Simulation summary

When WInO$_{4}$ [Cmmm] (+1% equibiaxial strain in (001)) is calculated with MS-PBEl, the density of states within about 0.2 eV of the Fermi level is 0.197 states/eV per atom, the energy relative to the unstrained cell is 2.001 meV/atom and the mean in-plane stress, positive in tension is 2.924 GPa.

We ran r²SCAN on SrYZn$_{2}$ [P4/mmm] and found that its volume is 25.6 Å³ per atom.

We ran a hybrid's calculation of manganese's light (HSE06 ΔSCF on r²SCAN+U's structure, scaled to measurement) on ordered ZnSe$_{0.8}$S$_{0.2}$ [R3m] and found that its energy of Mn²⁺'s emission is 2.15 eV.

We ran r²SCAN on Th$_{2}$Zn [I4/mcm] and found that its permittivity at 633 nm (ε1) is -25 and its permittivity at 633 nm (ε2) is 30.

When Ba2Au [R-3m] is calculated with PET-OMAD-S (machine-learned potential), the shear modulus (Hill average) is 6.00 GPa, the Young's modulus (Hill average) is 15.53 GPa, the elastic constant C11 is 21.13 GPa, the elastic constant C12 is 10.41 GPa, the elastic constant C13 is 8.20 GPa and the elastic constant C33 is 18.33 GPa.

When Ba$_{2}$MgCd$_{6}$ [P$\bar{3}$m1] is calculated with r²SCAN, the density is 6.25 g/cm³, the energy above competing phases is 50 meV/atom, the cohesive energy is 1.62 eV/atom and the states at Fermi level is 0.71 per eV per atom.

We ran r²SCAN with HSE06 band edges on a scandium monovacancy (V$_{Sc}$) in Bi$_{3}$ScO$_{6}$ [R$\bar{3}$] (3a (0, 0, 0), allowed μ$_{i}$ giving the lowest defect ΔH$_{f}$) and found that its formation energy with Fermi level in mid gap is -0.47 eV.

We ran r²SCAN on the Y$_{6}$Mg$_{5}$Bi(001) surface [Immm] (Y$_{2}$Mg termination above Mg and, on the other side, Y$_{2}$MgBi termination above Y$_{2}$Mg) and found that its mean surface energy is 0.92 J/m² and its mean tensile surface stress averaged over directions is 0.6 N/m.

We ran r²SCAN on La3CoIn [C2/m] and found that its magnetic moment is 0.00 μB per atom.

When the neutral hydrogen interstitial (H$_{i}$) in GaAl$_{5}$P$_{3}$As$_{3}$ [Pm] (relative to the pure elements, supercell of 24 atoms) is calculated with r²SCAN, the formation energy is 1.88 eV.

We ran r²SCAN on La$_{3}$Mg$_{4}$Rh$_{4}$ [Immm] and found that its density is 6.47 g/cm³, its energy above competing phases is 43 meV/atom, its cohesive energy is 4.23 eV/atom and its states at Fermi level is 0.42 per eV per atom.

When Sc$_{4}$TiCu$_{5}$ [P4/mmm] is calculated with r²SCAN, the elastic constant (C11) is 144 GPa, the elastic constant (C12) is 78.9 GPa, the elastic constant (C13) is 81.3 GPa, the elastic constant (C33) is 148 GPa, the elastic constant (C44) is 52.0 GPa and the elastic constant (C66) is 52.1 GPa.

We ran rMS-RPBEl on Hf$_{4}$InC$_{2}$Bi [P$\bar{6}$m2] and found that its volume is 17.8 Å³ per atom.

Experiment gives LaYO3 (Pnma) a linear thermal expansion coefficient of 11.1 10⁻⁶/K (doped with 10 mol% Sr, dry air, dilatometry) and a linear thermal expansion coefficient of 11.4 10⁻⁶/K (doped with 10 mol% Sr, moist air, dilatometry). When LaYO$_{3}$ [Ibca] is calculated with r²SCAN, the thermal expansion at 300 K (a) is 7.0 ppm/K, the thermal expansion at 300 K (b) is 8.8 ppm/K and the thermal expansion at 300 K (c) is 5.7 ppm/K.

We ran r²SCAN+rVV10 on the YGeTe$_{4}$(010) surface [Cmc2$_{1}$] and found that its surface energy is 0.19 J/m².

We ran r²SCAN+U on La2CoFeO6 [R-3] (at 600 K) and found that its median free path (heat carriers) is 1.6 nm, its median speed (heat carriers) is 2.5 km/s and its median lifetime (heat carriers) is 0.80 ps.